Calculated properties

With OFR2, we obtain for TlPd₇ [Fm3̄m] (with the lattice vectors of Pd₇Al) a near-Fermi-level density of states (DOS, window half-width ≈ 0.2 eV) of 1.293 states/eV per atom. With r²SCAN, we obtain for RbLuP2S6 [P-1] a calculated band gap of 2.98 eV. With r2SCAN+rVV10, we obtain for a Ba₃SnO(100)/antimony selenide (100) stack (remark: this method failed a lab check: work of separation) a work of separation W_sep of 1.52 J/m². With r²SCAN, we obtain for Co₄YB [P6/mmm] a density of states at the Fermi energy of 0.57 per eV per atom. With r2SCAN+rVV10, we obtain for AuMgCsSe₂ [Cmme] an Au–Se nearest-neighbor distance of 2.44 Å, a Mg–Se nearest-neighbor distance of 2.60 Å and a Cs–Se nearest-neighbor distance of 3.64 Å. Calculations on Ru₂SrGe₂ [I4/mmm] with r²SCAN yield a bare Drude plasma energy of 2.86 eV, a smallest eigenvalue of the unscreened plasma frequency tensor of 2.70 eV, a lowest plasmon energy of 15.41 eV, a fraction of incident sunlight absorbed by an opaque specimen of 53 %, a visible transmittance T_vis at a film thickness of 10 nm of 34 % and a width of the energy range where the principal components of Re ε differ in sign of 0.00 eV. Calculations on electrons as charge carriers in ZnCa₃O₄ [Cmmm] with HSE06 + spin-orbit coupling yield a peak thermoelectric power factor per relaxation time at 300 K of 2.5 ×10¹⁰ W/(m K² s), a peak thermoelectric power factor per relaxation time at 600 K of 6.8 ×10¹⁰ W/(m K² s) and a peak thermoelectric power factor per relaxation time at 900 K of 12 ×10¹⁰ W/(m K² s). With r2SCAN+rVV10 shifted to the HSE06 gap, we obtain for C₉H₁₃F₆N₂O₂PRu [P1] a lowest photon energy with direct absorption coefficient α_dir ≥ 1 μm⁻¹ of 4.57 eV, a calculated optical absorption onset relative to E_g of 0.02 eV, a lowest photon energy with direct absorption coefficient α_dir ≥ 10 μm⁻¹ of 5.79 eV, an α at 589 nm (direct transitions only) of 0.00 per μm and a limiting efficiency of a 0.5-micrometre-thick solar cell based on the direct absorption spectrum of 0.0 %. With r2SCAN+rVV10 with HSE06 band edges, we obtain for H in an interstitial position (Hᵢ) in Cd₃MgS₄ [P4̄3m] (Δμ at the growth limit of lowest defect ΔH_f) a formation energy with the Fermi level at midgap of 1.39 eV. Calculations on the (010) Pb₄NaCs₃ surface [Cmcm] (top layer Cs, then 2 Pb) with r²SCAN yield an outward relaxation of surface Cs atoms relative to the slab center of -0.23 Å. Calculations on Ga₂Ge₂O₇ [P2₁/c] with r²SCAN yield a G of 56 GPa and a Young modulus of 146 GPa. With r²SCAN, we obtain for EuOsIrSi2 [I-4m2] a volume magnetization μ_0M of 0.92 T and a spin polarization at E_F of 39 %. Calculations on AlSc₃N [Pm3̄m] with r²SCAN yield a n(Sc 3d) per atom summed over filled states of 1.8, a mean energy of the filled scandium 3d states measured from the Fermi level of -2.31 eV, a n(Al 3p) per atom summed over filled states of 2.8, a mean energy of the filled aluminum 3p states measured from the Fermi level of -1.96 eV, a n(N 2p) per atom summed over filled states of 4.2 and a mean energy of the filled nitrogen 2p states measured from the Fermi level of -4.51 eV. With r²SCAN, we obtain for MoNbV₂ [P4/mmm] (with the lattice vectors of V₂NbFe) a lowest zone-center optical phonon frequency (negative if imaginary) of 122.6 1/cm. Calculations on NbMo7 [Im-3m] with MACE-MPA-0 (machine-learned potential) yield a longitudinal sound speed in the polycrystalline material of 6.667 km s⁻¹, a S-wave velocity of the polycrystalline material of 3.292 km s⁻¹ and a Debye temperature derived from elastic moduli of 436.5 K. With LDA, we obtain for MoW₆Ta [Cmmm] a near-Fermi-level density of states (DOS, window half-width ≈ 0.4 eV) of 0.426 states/eV per atom. Calculations on Al₃Au₂La [C2/m] with r²SCAN yield a net magnetization of 0.00 μB per atom. With r2SCAN+rVV10, we obtain for an InGaP₂(112) [zincblende (110)]/trigonal silicon nitride (101̄0) stack a work of separation W_sep of 1.67 J/m², a minimum interfacial distance of 2.22 Å and an interface dipole (ID) of 0.48 eV. With r²SCAN, we obtain for Ga₂Zn₇Cu₂ [C2/m] an average volume per atom of 14.3 Å³ per atom. With PET-MAD-S 1.6+D3(BJ) (machine-learned potential), we obtain for a 2D slab of TeSe₂ [C2/m] (2-layer slab) a cleavage energy E_cl of 0.38 J/m². In experiments on V2ZnO6 (C2/m), the highest zone-centre phonon is 914 cm⁻¹ (powder, Raman). With r²SCAN, we obtain for columbite-type V₂ZnO₆ (remark: without LO-TO splitting) a highest Γ-point phonon frequency of 930 1/cm. Calculations on Fe incorporated on the Be sublattice (FeBe) in BeCN₂ [I4̄2d] (reservoirs: phases into which the host would decompose) with r2SCAN with HSE06 band edges yield a formation energy with the Fermi level at midgap of 1.02 eV. With r2SCAN+rVV10, we obtain for C₁₂H₁₆CaCl₂N₄O₄ [C2/c] a n(H 1s) per atom summed over filled states of 0.6, a mean energy of the filled hydrogen 1s states measured from the valence band edge of -5.72 eV, a n(Cl 3p) per atom summed over filled states of 5.7 and a mean energy of the filled chlorine 3p states measured from the valence band edge of -0.68 eV. Calculations on R-3m KErS2(0001) on Fm-3m BaS(100) with r2SCAN+rVV10 yield a work of separation W_sep of 0.20 J/m², a minimum interfacial distance of 3.09 Å and an interface dipole (ID) of -0.47 eV. Calculations on Au₃LaF₁₂ [R3̄c] with HSE06 yield an ε_∞ of 2.47, an index of refraction of 1.57, a birefringence δ of 0.120, a R (below E_g) of 0.049 and an electronic polarizability of 20.9 Å³ per formula unit. Calculations on a vertical indium monoselenide/zirconium nitride iodide heterostructure of monolayers with r2SCAN+rVV10 yield a binding energy between the layers of 13.0 meV/Å², an interlayer distance d of 3.64 Å and an interfacial dipole shift of 0.0893 eV. With r2SCAN+rVV10 shifted to the HSE06 gap, we obtain for CuLi₄I₅ [R3m] a long-wavelength refractive index of 1.87, an ε_∞ of 3.48, a n(589 nm) of 1.91, a long-wavelength Δn of 0.017, a birefringence Δn at 589 nm of 0.025 and a ν_d of 25. With SG4, we obtain for Zn2Sn2As3Sb [C2] (-2.4% biaxial strain in the (001) plane) a lowest zone-center optical phonon frequency (negative if imaginary) of 43.29 1/cm. Calculations on ZnCu₆Rh [P6̄m2] with r²SCAN yield a first-neighbor distance r(Cu–Cu) of 2.55 Å, a Cu–Zn nearest-neighbor distance of 2.58 Å and a Rh–Cu nearest-neighbor distance of 2.58 Å. Calculations on NiNa₂RbO₂ [I4/mmm] with r²SCAN yield a mean atoms-in-molecules (AIM) basin volume for Rb of 25.9 Å^3, a mean atoms-in-molecules (AIM) basin volume for Na of 8.8 Å^3, a mean atoms-in-molecules (AIM) basin volume for Ni of 21.2 Å^3 and a mean atoms-in-molecules (AIM) basin volume for O of 18.1 Å^3. Calculations on the (101̄1) Ru₃Mo surface [P6₃/mmc] (top layer 2 Ru, then MoRu) with r²SCAN yield a half the trace of the surface stress tensor (tensile positive) of 3.4 N/m. With GGA-PBEsol, we obtain for AgGeP₂ [I4̄2d] a near-Fermi-level density of states (DOS, window half-width ≈ 0.2 eV) of 0.519 states/eV per atom, a C11 of 88.29 GPa, a C12 of 89.24 GPa, a C13 of 70.26 GPa, a C33 of 96.73 GPa and a C44 of 15.45 GPa.